DFT results

According to DFT (r2SCAN), SrCa₂Ga₆ (P6/mmm, hexagonal) has a bulk elastic modulus of 50 GPa.
At the DFT (r2SCAN) level, La₃Ir₂In₃ (P6̄2m, hexagonal) shows a bulk elastic modulus of 76 GPa.
According to r2SCAN+U, CsNiO2 (Pbca) has a bulk elastic modulus of 69 GPa.
At the DFT (r2SCAN) level, Ti₂Co₃Pt₃ (Pmmm, orthorhombic) shows a bulk elastic modulus of 215 GPa.
At the DFT (r2SCAN) level, Mg₃Pd₂AuIn₃ (P6̄2m, hexagonal) shows a bulk elastic modulus of 86 GPa.
At the DFT (PBEsol) level, SmSnO (P4/nmm) (on the lattice of LuSnO) shows a bulk elastic modulus of 97 GPa.
According to DFT (r2SCAN), δ-zinc dicyanoaurate has a bulk elastic modulus of 21 GPa. When ZnAu2(CN)4 (alpha polymorph, hexagonal, quartz-like, P6222) is measured, the bulk modulus is 16.7 GPa (298 K, variable-pressure crystallography).
At the revPBE level, cubic strontium fluoride (Fm3̄m, cubic) shows a bulk elastic modulus of 57 GPa. Experiment gives SrF2 (Fm-3m) a bulk modulus of 71.4 GPa (220 K).
According to DFT (PBEsol), LaRhGa₆ (P4/mmm, tetragonal) has a bulk elastic modulus of 94 GPa.
At the HSE12 level, CdSbTe₂Cl (C2/m, monoclinic) shows a bulk elastic modulus of 21 GPa.
At the DFT (PBEsol) level, MnFe₂Ni (R3̄m, rhombohedral) (remark: doubtful) shows a bulk elastic modulus of 221 GPa.
According to DFT (r2SCAN), SrAg₂SnSi (I4mm, tetragonal) has a bulk elastic modulus of 66 GPa.
At the DFT (r2SCAN) level, KNaMg₃O₄ (Cm, monoclinic) shows a bulk elastic modulus of 82 GPa.
According to DFT (r2SCAN), V₂MnNi₉ (P4/mmm, tetragonal) has a bulk elastic modulus of 218 GPa.
At the r2SCAN+rVV10 level, barium phosphide (I4̄2d, tetragonal) shows a bulk elastic modulus of 31 GPa.
According to DFT (r2SCAN), SrIr₆B₄ (P6/mmm, hexagonal) has a bulk elastic modulus of 231 GPa.
At the DFT (r2SCAN) level, Cu₃GeO₄ (Pmn2₁, orthorhombic) shows a bulk elastic modulus of 98 GPa.
According to DFT (r2SCAN), Y₂CoSn₄ (Amm2, orthorhombic) has a bulk elastic modulus of 71 GPa.
According to DFT (PBEsol), GaIn3AlN5 (Imm2) has a bulk elastic modulus of 156 GPa.
According to DFT (r2SCAN), Y₂Pd₄GaGe₃ (P4̄m2, tetragonal) has a bulk elastic modulus of 127 GPa.
According to DFT (r2SCAN), NaBiW2O8 (I-4) has a bulk elastic modulus of 80 GPa.
At the PET-OMAD-S (machine-learned potential) level, TaCuGa₂ (P4/mmm, tetragonal) shows a bulk elastic modulus of 139 GPa.
According to DFT (PBEsol), K₆H₂ClF₃ (Cm, monoclinic) has a bulk elastic modulus of 21 GPa.
At the DFT (r2SCAN) level, Ni₂SeS (Cmm2, orthorhombic) shows a bulk elastic modulus of 48 GPa.